LaScPd3 (space group P2_1/c) by r2SCAN meta-GGA → cell volume per atom 20.0 Å^3/atom
Ca3BAsO3 (space group P6_3/mmc) by r2SCAN meta-GGA → cell volume per atom 16.9 Å^3/atom
LiSn2I5 (space group C2) by r2SCAN meta-GGA → cell volume per atom 40.1 Å^3/atom
stillwellite-type LaSiBO5 (space group P3_121) by r2SCAN meta-GGA → cell volume per atom 11.5 Å^3/atom [measured: volume = 11.43 Å³/atom (diffraction)]
BeHg3S4 (space group P-43m) by r2SCAN meta-GGA → cell volume per atom 22.6 Å^3/atom
NbVC2 (space group Pmmn), 2 + 2 superlattice by rMS-RPBEl → cell volume per atom 10.2 Å^3/atom
MoCo (space group Pmma) by r2SCAN meta-GGA → cell volume per atom 12.7 Å^3/atom
MnIr2 (space group C2/m) by DFT-LDA (remark: not the ground state; doubtful) → cell volume per atom 12.7 Å^3/atom
Sr3TiIrO7 (space group I4mm) by r2SCAN meta-GGA → cell volume per atom 13.1 Å^3/atom
HgBeO2 (space group Cccm) by r²SCAN+rVV10 → cell volume per atom 16.2 Å^3/atom
NiPd6Au (space group P4/mmm) by r2SCAN meta-GGA → cell volume per atom 14.8 Å^3/atom
MgYIr4 (space group F-43m) by AM05+U → cell volume per atom 16.8 Å^3/atom
Cs2Ca2NpS6 (space group C2/m) by r²SCAN+rVV10 → cell volume per atom 30.8 Å^3/atom
NaAcSbH (space group P-6m2), +2% uniaxial strain along [0001] by DFT (PBEsol) → cell volume per atom 23.2 Å^3/atom
AuCu3Hg4 (space group P4/mmm) by DFT (PBEsol) → cell volume per atom 16.6 Å^3/atom
manganese monogermanide (space group P2_13), +1% biaxial strain in the (111) plane by DFT (PBEsol) → cell volume per atom 13.0 Å^3/atom
YNiCu (space group P-6m2) by BEEF-vdW → cell volume per atom 18.1 Å^3/atom
C8H12 (space group C2/c), at 4 GPa by PET-MAD-S 1.6+D3(BJ) (machine-learned potential) → cell volume per atom 6.5 Å^3/atom [measured: C8H12 (C2/c) at ambient pressure: volume = 8.51 Å³/atom (103 K, diffraction)]
triniobium octabromide (space group R-3m) by BEEF-vdW → cell volume per atom 28.3 Å^3/atom [measured: volume = 25.64 Å³/atom (diffraction)]
Fe6GeSi (space group P4/mmm) by r2SCAN meta-GGA → cell volume per atom 12.0 Å^3/atom
YCr0.25Mn0.75O3 (space group Pnma), random solid solution by r²SCAN+U → cell volume per atom 11.2 Å^3/atom
Zr6MoW3 (space group Amm2) by r2SCAN meta-GGA → cell volume per atom 19.8 Å^3/atom
Ti5Zn2Al (space group I4/mmm) by r2SCAN meta-GGA → cell volume per atom 16.1 Å^3/atom
SnVS3Se (space group P3m1) by r²SCAN+D3(BJ) → cell volume per atom 20.6 Å^3/atom
Ca3CoC4 (space group C2/m), -0.5% biaxial strain in the (100) plane by r2SCAN meta-GGA → cell volume per atom 15.2 Å^3/atom
La4Sn5Si2 (space group Pmm2) by r2SCAN meta-GGA → cell volume per atom 28.4 Å^3/atom
Na2Mn2SnS6 (space group C2/m) by r2SCAN meta-GGA → cell volume per atom 21.2 Å^3/atom
SmPdSn (space group Pnma) by r2SCAN meta-GGA → cell volume per atom 22.9 Å^3/atom [measured: volume = 22.48 Å³/atom (diffraction)]
Zr3FeAl3Sn2 (space group P-62m) by r2SCAN meta-GGA → cell volume per atom 19.1 Å^3/atom
Ni2Cu (space group Pmmn) by r2SCAN meta-GGA → cell volume per atom 10.8 Å^3/atom
sulphur (space group R-3) by optB86b-vdW → cell volume per atom 22.8 Å^3/atom [measured: volume = 24.10 Å³/atom (diffraction)]
MgCoTe3 (space group P2_1) by r²SCAN+rVV10 → cell volume per atom 25.7 Å^3/atom